First-principles data

PBE+D3(BJ) gives a sheet of Sb2Te3 in Pnma (1 layer) a cleavage energy of 0.45 J/m2. DFT (r2SCAN) predicts that Li2MoAgB4 in P-6m2 has an energy of formation of -0.31 eV/atom. r2SCAN+rVV10 gives trigonal Y2ONF in P-3m1 a volume of 13.8 Å³/atom. VASP (mBJ) gives a 30 µm, 2×10¹⁵ cm⁻³ doped 3C-BN drift region a breakdown voltage of 10500 V, a field at which electrons ionise 10⁴ times per cm of 7.57 MV/cm and a holes' ionisation threshold of 7.50 eV. When undoped GeBi2Te4 (trigonal, R-3m) is measured, the band gap is 0.19 eV. rVV10 gives a neutral Bi vacancy in GeBi2Te4 in R-3m (28-atom cell) a theoretical widest gap near the Fermi level of 0.691 eV and a theoretical gap between filled and empty levels of 0.000 eV. DFT (r2SCAN) predicts that tetragonal Ba2PdO2Cl2 in I4/mmm has a density of 5.53 g/cm³, a cohesive energy of 4.62 eV/atom and a states at Fermi level of 0.376 per eV per atom. PET-OMat-S (machine-learned potential) gives cubic ordered Ta0.5Nb0.5Al in Fm-3m (remark: without LO-TO splitting) a top optical phonon of 291 cm-1. DFT (r2SCAN) predicts that tetragonal BaMg2Ag2 in I4/mmm has a phonon-limited resistivity at 300 K along the best direction of 12.76 μΩ cm, a ratio of the highest to the lowest resistivity by direction of 1.48, a phonon-limited resistivity at 77 K by Ziman's formula in r2SCAN of 2.77 μΩ cm, a rise of the phonon-limited resistivity with temperature at 300 K in r2SCAN of 0.35 % per K, a Drude lifetime of the electrons at 300 K in r2SCAN of 14.8 fs and a plasma energy in r2SCAN of 4.81 eV. Experiment gives unstrained ZnO (zinc blende, F-43m) a band gap of 3.27 eV. GW (G0W0 from PBE) predicts that ZnO in F-43m (+2.4% uniaxial strain along [110], other dimensions held) has a theoretical smallest direct gap of 1.706 eV. r2SCAN+rVV10 gives hexagonal ordered Cs2Ni3Sb1.5As1.5 in P-6m2 an energy of formation of -0.35 eV/atom. LAK predicts that ZrTiSiGe in Pmm2 has a theoretical band gap of 0.00 eV. In experiments on Li (Im-3m), a = 3.51 Å (bcc, higher-temperature allotrope) and the density is 0.53 g/cm³. DFT-PBEsol predicts that cubic Li in Im-3m has a lattice constant a of 3.428 Å, a density of 0.572 g/cm³ and a mean distance to the nearest neighbour of 2.969 Å. Measurements on unstrained AlAs (F-43m) find a volume of 22.67 Å³/atom (diffraction). DFT-PBE predicts that zinc-blende AlAs in F-43m (+4.5% uniaxial strain along [001]) has a volume of 24.0 Å³/atom. DFT (r2SCAN) predicts that cubic BaTaWO6 in F-43m has a density of 8.03 g/cm³, an energy above competing phases of 83 meV/atom, a cohesive energy of 6.76 eV/atom and a states at Fermi level of 0.18 per eV per atom. DFT (r2SCAN) gives cubic Pd2AlGe in Fm-3m a density of 8.80 g/cm³, an energy above competing phases of 176 meV/atom, a cohesive energy of 4.41 eV/atom and a states at Fermi level of 0.29 per eV per atom. DFT-PBEsol gives rhombohedral ordered Ga0.5Al0.5N in R3m (under biaxial strain of -1.6% in the (0001) plane) a longitudinal speed of sound in a polycrystal of 8.674 km/s, a transverse speed of sound in a polycrystal of 4.795 km/s and an elastic Debye temperature of 722.4 K.